formula & space group & case & measured & functional & remark & result \\
\hline
MgPdTiZn & F-43m & - & - & r²SCAN & - & Drude plasma frequency 3.51 eV; r.m.s. Fermi speed 3.45 ×10⁵ m/s; ρλ 15.8 ×10⁻¹⁶ Ω m² \\
PbSiC & P-3m1 & - & - & GGA-PBEsol & - & DOS within ~0.2 eV of E$_{F}$ 0.341 states/eV per atom \\
LiLaCu2P2 & P-3m1 & - & - & PET-MAD-S 1.6 (machine-learned potential) & - & formation energy from the elements -0.91 eV atom⁻¹ \\
Cl$_{2}$GaI & C2/m & - & - & LDA & - & min. optical phonon freq. at Γ (imag. as negative) 38.32 cm^-1 \\
LaMgRu & P-62m & - & - & r²SCAN & - & CIELAB lightness 84; colour parameter a* 0.00; CIELAB b* 2; C*$_{ab}$ 2 \\
Al$_{2}$AsGaP$_{2}$ & P3m1 & - & - & GGA-PBEsol & - & mean atomic volume 21.2 A^3/atom \\
GeSi$_{3}$ & P-4m2 & - & - & GW (G0W0 from r2SCAN) & - & theoretical bandgap 1.07 eV \\
orthorhombic Sr$_{2}$Si(100) covered by cubic Cu$_{3}$Au(111) & - & - & - & r2SCAN+rVV10 & this method failed a lab check: work of separation & work of separation (WoS) 1.81 J/m^2 \\
Sr2PbSi3O9 & P-1 & - & - & r²SCAN & - & theoretical smallest valence-to-conduction band separation at the same k-point 4.82 eV; theoretical fundamental gap including spin–orbit effects 4.47 eV \\
La3WO6Cl3 & P63/m & at 300 K & - & r²SCAN & - & lattice contribution to the thermal conductivity parallel to a 2.3 W/mK; b-axis lattice thermal conductivity 2.3 W/mK; lattice thermal conductivity κ$_{l}$ in the c direction 5.1 W/mK \\
tetragonal LaOBr(001)/trigonal CaCd$_{2}$Sb$_{2}$(0001) heterostructure & - & - & - & r2SCAN+rVV10 with HSE06 band edges & - & VBO (LaOBr relative to CaCd$_{2}$Sb$_{2}$) -4.09 eV; CBO (LaOBr relative to CaCd$_{2}$Sb$_{2}$) 0.36 eV \\
UAuSn & P63/mmc & - & UAuSn (alloy, P63/mmc): ordered moment = 1.1 μB (for U, neutron powder diffraction) & r²SCAN & - & largest on-site spin moment (sphere-integrated) 2.81 μB; energy difference E$_{non}$-AM − E$_{AM}$ between the most stable non-altermagnetic and altermagnetic orders -94 meV per magnetic atom \\